[DFT-r2SCAN] TaCoIrCu (F-43m): formation energy relative to the convex hull = 66 meV/atom, crystal binding energy relative to isolated atoms = 6.18 eV atom⁻¹, electronic density of states at the Fermi level N(E_F) = 0.41 per eV per atom, unrenormalised electronic heat capacity coefficient = 3.88 mJ/(mol K²), crystal density = 15.02 g/cc, E_form (SOC) = -0.263 eV atom⁻¹
[DFT-r2SCAN] Cr2B (dichromium boride) (#62): formation energy relative to the convex hull = 135 meV/atom, crystal binding energy relative to isolated atoms = 4.54 eV atom⁻¹, electronic density of states at the Fermi level N(E_F) = 0.67 per eV per atom, unrenormalised electronic heat capacity coefficient = 4.77 mJ/(mol K²), crystal density = 6.68 g/cc; vs experiment: Cr2B (Fddd): Sommerfeld coefficient 11.1 mJ/(mol K²) (from 2 to 10 K, from the heat capacity, on a polycrystal); Cr2B (orthorhombic, Fddd): density 6.53 g/cm³ (calculated from the unit cell)
[DFT-r2SCAN] CuNi14Ge (#38): formation energy relative to the convex hull = 47 meV/atom, crystal binding energy relative to isolated atoms = 4.57 eV atom⁻¹, electronic density of states at the Fermi level N(E_F) = 1.05 per eV per atom, unrenormalised electronic heat capacity coefficient = 39.7 mJ/(mol K²), crystal density = 9.26 g/cc
[DFT-r2SCAN] AlIr5Mg2Si2 (#127): formation energy relative to the convex hull = 80 meV/atom, crystal binding energy relative to isolated atoms = 5.86 eV atom⁻¹, electronic density of states at the Fermi level N(E_F) = 0.30 per eV per atom, unrenormalised electronic heat capacity coefficient = 7.0 mJ/(mol K²), crystal density = 12.34 g/cc, E_form (SOC) = -0.638 eV atom⁻¹
[DFT-r2SCAN] Ba3AlGe3 (Imm2): formation energy relative to the convex hull = 13 meV/atom, crystal binding energy relative to isolated atoms = 3.69 eV atom⁻¹, electronic density of states at the Fermi level N(E_F) = 0.39 per eV per atom, unrenormalised electronic heat capacity coefficient = 6.37 mJ/(mol K²), crystal density = 5.01 g/cc
[DFT-r2SCAN] YbCuSi (P63/mmc): formation energy relative to the convex hull = 0.0 meV/atom, crystal binding energy relative to isolated atoms = 4.10 eV atom⁻¹, electronic density of states at the Fermi level N(E_F) = 1.56 per eV per atom, unrenormalised electronic heat capacity coefficient = 11.04 mJ/(mol K²), crystal density = 7.88 g/cc, E_form (SOC) = -0.596 eV atom⁻¹
[DFT-r2SCAN] Zr2Ta3Ru (P63/mmc): formation energy relative to the convex hull = 0.0 meV/atom, crystal binding energy relative to isolated atoms = 7.19 eV atom⁻¹, electronic density of states at the Fermi level N(E_F) = 0.49 per eV per atom, unrenormalised electronic heat capacity coefficient = 6.96 mJ/(mol K²), crystal density = 11.87 g/cc, E_form (SOC) = -0.275 eV atom⁻¹
[DFT-r2SCAN] Ir2BaSi2 (#70): formation energy relative to the convex hull = 69 meV/atom, crystal binding energy relative to isolated atoms = 6.01 eV atom⁻¹, electronic density of states at the Fermi level N(E_F) = 0.52 per eV per atom, unrenormalised electronic heat capacity coefficient = 6.10 mJ/(mol K²), crystal density = 9.37 g/cc, E_form (SOC) = -0.873 eV atom⁻¹
[DFT-r2SCAN] V6CrCo (Cmmm): formation energy relative to the convex hull = 36 meV/atom, crystal binding energy relative to isolated atoms = 4.57 eV atom⁻¹, electronic density of states at the Fermi level N(E_F) = 0.80 per eV per atom, unrenormalised electronic heat capacity coefficient = 15.20 mJ/(mol K²), crystal density = 6.95 g/cc
[DFT-r2SCAN] Au3Na2Si2 (#12): formation energy relative to the convex hull = 2 meV/atom, crystal binding energy relative to isolated atoms = 3.40 eV atom⁻¹, electronic density of states at the Fermi level N(E_F) = 0.19 per eV per atom, unrenormalised electronic heat capacity coefficient = 3.08 mJ/(mol K²), crystal density = 8.49 g/cc, E_form (SOC) = -0.302 eV atom⁻¹
[DFT-r2SCAN] tetragonal pentavanadium trisilicide (V5Si3): formation energy relative to the convex hull = 35 meV/atom, crystal binding energy relative to isolated atoms = 5.26 eV atom⁻¹, electronic density of states at the Fermi level N(E_F) = 0.51 per eV per atom, unrenormalised electronic heat capacity coefficient = 9.68 mJ/(mol K²), crystal density = 5.41 g/cc; vs experiment: density 5.27 g/cm³
[DFT-r2SCAN] Zn2PdCa2P3 (#194): formation energy relative to the convex hull = 12 meV/atom, crystal binding energy relative to isolated atoms = 3.61 eV atom⁻¹, electronic density of states at the Fermi level N(E_F) = 0.17 per eV per atom, unrenormalised electronic heat capacity coefficient = 3.20 mJ/(mol K²), crystal density = 4.39 g/cc
[DFT-r2SCAN] Al4Fe3 (#139): formation energy relative to the convex hull = 55 meV/atom, crystal binding energy relative to isolated atoms = 4.25 eV atom⁻¹, electronic density of states at the Fermi level N(E_F) = 0.38 per eV per atom, unrenormalised electronic heat capacity coefficient = 6.23 mJ/(mol K²), crystal density = 5.14 g/cc
[DFT-r2SCAN] YNi5Ge3 (Pnma): formation energy relative to the convex hull = 0.0 meV/atom, crystal binding energy relative to isolated atoms = 4.86 eV atom⁻¹, electronic density of states at the Fermi level N(E_F) = 0.45 per eV per atom, unrenormalised electronic heat capacity coefficient = 9.63 mJ/(mol K²), crystal density = 8.10 g/cc
[DFT-r2SCAN] PdRh9Cr2 (#123): formation energy relative to the convex hull = 17 meV/atom, crystal binding energy relative to isolated atoms = 5.09 eV atom⁻¹, electronic density of states at the Fermi level N(E_F) = 0.91 per eV per atom, unrenormalised electronic heat capacity coefficient = 25.7 mJ/(mol K²), crystal density = 11.48 g/cc
[DFT-r2SCAN] Ca2ScHfAs4 (P2/m): formation energy relative to the convex hull = 40 meV/atom, crystal binding energy relative to isolated atoms = 4.61 eV atom⁻¹, electronic density of states at the Fermi level N(E_F) = 0.28 per eV per atom, unrenormalised electronic heat capacity coefficient = 5.20 mJ/(mol K²), crystal density = 5.44 g/cc, E_form (SOC) = -1.361 eV atom⁻¹